Computed values

* Ca₄GeP₄ in P4₂/nmc: r²SCAN+SOC (remark: The undoped crystal's own electrons and holes change the coefficient by 10 μV/K or more up to 10¹⁹ per cm³ at 600 K and up to 10²⁰ at 900 K, and the second set's often at heavier doping and lower temperature too. Those values, of which some even have their sign reversed, hang on the gap, and on giving electrons and holes the same relaxation time. r2SCAN usually makes a gap too narrow. HSE06 gives these bands a gap of 0.79 eV) Seebeck tensor component Saa at 300 K without doping -188 μV K⁻¹, Seebeck tensor component Saa at 600 K without doping -102 μV K⁻¹, Seebeck tensor component Saa at 900 K without doping -89 μV K⁻¹, undoped c-axis Seebeck coefficient at 300 K -387 μV K⁻¹, undoped c-axis Seebeck coefficient at 600 K -206 μV K⁻¹, undoped c-axis Seebeck coefficient at 900 K -153 μV K⁻¹
* ZnMnTeO₆ in P-31c: r²SCAN+U CBM effective mass 2.60 m_0
* T-YTaO4 in I41/a: r²SCAN shifted to the HSE06 gap ordinary refractive index at 589 nm 2.07, refractive index nc at 589 nm 2.01
* ordered Mg₀.₅Zn₀.₅S in Pmc2₁, V_{Zn}: r²SCAN with HSE06 band edges (remark: further charges may be stable) no-phonon line energy for electron trapping by the defect in charge state -1 1.98 eV, lattice relaxation energy for electron capture by the -1 charge state 0.47 eV, average phonon energy ⟨ħω⟩ for electron trapping at a defect of charge -1 33 meV, HR factor S, lower limit (e⁻ capture, charge state -1) 14.3, classical nonradiative multiphonon (NMP) barrier for electron capture in charge state -1 1.20 eV, photoluminescence peak energy for radiative recombination of a conduction-band electron with the defect in charge state -1 1.51 eV
* Mg5Pd2Ag in Pbam: r2SCAN minimum magnesium–silver bond distance d_min 2.71 angstrom, minimum magnesium–palladium bond distance d_min 2.78 angstrom
* CuGePSe in R3m: r2SCAN E_form -0.20 eV/atom
* YRuSn₂ in Cmcm: r2SCAN ρλ along the worst axis 38.4 ×10⁻¹⁶ Ω m²
* KAg2PS4 in I-42m: B3LYP volume 24.7 Å³/atom; vs measured: volume 22.56 Å³/atom (diffraction)
* RbNa₂CrF₆ in P2₁/c: r²SCAN+U site-projected magnetic moment of Cr 2.40 μB
* Nd2Mo4O15 in P-1: HSE06 (remark: 4f levels left out) calculated Eg 3.87 eV
* Na2AgPbCl8 in P-1: r²SCAN+rVV10 minimum silver–chlorine bond distance d_min 2.42 angstrom, minimum lead–chlorine bond distance d_min 2.50 angstrom, minimum sodium–chlorine bond distance d_min 2.68 angstrom
* La₂Rh₂Zn in C2/c: r²SCAN+rVV10 E_form -0.71 eV/atom
* ZnAlON in Pca2₁, at 600 K: r2SCAN κL along a in a single 100 nm grain 7.0 W/(m K), lattice thermal conductivity along the b axis within a single 100 nm grain 3.0 W/(m K), phonon thermal conductivity in the c direction inside one 100 nm grain 9.1 W/(m K)
* Ga₂GeO₅ in Pnnm: r2SCAN vibrational Helmholtz free energy at 50 K 75 meV per atom, vibrational Helmholtz free energy at 100 K 74 meV per atom, vibrational Helmholtz free energy at 200 K 66 meV per atom, vibrational Helmholtz free energy at 298 K 51 meV per atom, vibrational Helmholtz free energy at 600 K -28 meV per atom, vibrational Helmholtz free energy at 1000 K -187 meV per atom
* Bi₁₂GeO₂₀ in I23: r2SCAN (remark: signs depend on the cell's orientation) second-order nonlinear coefficient d14 4.32 pm/V
* Cs3Tl2Br9 in P-3m1: r²SCAN+rVV10 energy above hull (E_hull) 7 meV per atom, atomization energy per atom 2.74 eV/atom, D_calc 5.15 g/cm3, E_form (SOC) -1.273 eV/atom
* YSc₂GaN₄ in Cmmm, -0.8% biaxial strain in the (001) plane: PBEsol calculated minimum direct band gap 0.360 eV
* LiAuSb₂ in C2/m: optB88-vdW E_form -0.24 eV/atom
* CdP₂(100) (Pna2₁)/CuGaSe₂(103) (I-42d) junction: r²SCAN+rVV10 W_sep 0.668 J/m2, d_min (film–substrate) 2.20 angstrom, interface dipole potential step ΔV -0.559 eV
* K₂Li₂ThS₄ in C2/m, (010) surface, 8.2 Å film: HISS calculated Eg 2.75 eV
* CaIn₂P₂(0001) (P6₃/mmc)/CrCl₃(0001) (R-3) junction: r²SCAN+rVV10 W_sep 0.67 J/m2, d_min (film–substrate) 2.62 angstrom
* Ta2O3(TeO3)2 in P21/c, interstitial H: r²SCAN with HSE06 band edges (remark: further charges may be stable) (+/-) thermodynamic transition level above the valence band edge 3.59 eV, (+/-) thermodynamic transition level below the conduction band edge 1.08 eV
* Mn₂TiO₆ in Pnnm: r²SCAN+U calculated Eg 1.25 eV
* Y3GeN2 in P63/mmc: r²SCAN, from the Fermi surface direction-averaged plasma frequency 3.41 eV
* NaPbVO₅ in C2/c: r2SCAN number of 6s electrons per lead atom in filled states 0.9, mean energy of the filled lead 6s states measured from the valence band edge -6.72 eV, number of 6p electrons per lead atom in filled states 0.8, mean energy of the filled lead 6p states measured from the valence band edge -3.36 eV, number of 3d electrons per vanadium atom in filled states 2.9, mean energy of the filled vanadium 3d states measured from the valence band edge -2.93 eV
* Mn(BF4)2 in C2/m: r²SCAN+U+rVV10 θCW -1.2 K
* NaYMnWO₆ in P2₁: r²SCAN+U number of 2p electrons per oxygen atom in filled states 5.0, mean energy of the filled oxygen 2p states measured from the valence band edge -3.57 eV
* LiMn₅Br₁₂ in C2/m: r²SCAN+U+rVV10 ⟨q_Bader⟩(Li) 0.91 e, ⟨q_Bader⟩(Mn) 1.37 e, ⟨q_Bader⟩(Br) -0.64 e
* α'-strontium orthosilicate in Pnma, hole-type charge carriers: HSE06+SOC largest ratio of power factor to scattering time at 300 K 14 ×10¹⁰ W/(m K² s), largest ratio of power factor to scattering time at 600 K 24 ×10¹⁰ W/(m K² s), largest ratio of power factor to scattering time at 900 K 27 ×10¹⁰ W/(m K² s)
* Ba2GeS3 in C2/c: r2SCAN (remark: doubtful) harmonic mean of the directional hole effective masses 1.752 m_0
* barium hexafluoroarsenate in P1, V_{F}, site 1a at 0.89 0.35 0.21: r²SCAN+rVV10 with HSE06 band edges (+/0) thermodynamic transition level above the valence band edge 4.22 eV, (+/0) thermodynamic transition level below the conduction band edge 3.84 eV, (0/-) thermodynamic transition level above the valence band edge 5.03 eV, (0/-) thermodynamic transition level below the conduction band edge 3.02 eV
* gadolinium chromate(V), (110)-oriented slab, about 10 Å thick: HSE06 VBM depth below vacuum 6.40 eV